Crystal	Space group	Theory	Remark	Result	expt.
Ba2LaTeO6	I4/m	DFT (r2SCAN)	-	Te 5s electron count per atom (filled states) 1.2; mean energy of the filled tellurium 5s states measured from the Fermi level -9.98 eV; Te 5p electron count per atom (filled states) 1.5; mean energy of the filled tellurium 5p states measured from the Fermi level -7.15 eV; O 2p electron count per atom (filled states) 5.0; mean energy of the filled oxygen 2p states measured from the Fermi level -4.48 eV	-
TaMoN	P4/nmm	MACE-MPA-0 (machine-learned potential)	-	V/N 12.2 Å³ per atom	volume 12.34 Å³/atom (diffraction)
a-Sb–Te–Se–S (38 at.% Sb, 24 at.% Te, 14 at.% Se and 24 at.% S)	-	r2SCAN+rVV10	a learned potential made the glass; its conductivities tend to be high	300 K min. thermal conductivity (Cahill-Pohl) 0.27 W m-1 K-1; Cahill-Pohl minimum thermal conductivity at high temperature 0.27 W m-1 K-1; longitudinal sound speed cL 2.33 km s⁻¹; transverse speed of sound 1.23 km s⁻¹	-
Pd3Pt2Au	P4/mmm	DFT (r2SCAN)	-	imaginary dielectric function ε2 (interband only) at 0.5 eV 131; imaginary dielectric function ε2 (interband only) at 0.75 eV 72; imaginary dielectric function ε2 (interband only) at 1 eV 47; imaginary dielectric function ε2 (interband only) at 1.25 eV 35; imaginary dielectric function ε2 (interband only) at 1.5 eV 28; imaginary dielectric function ε2 (interband only) at 2 eV 18	-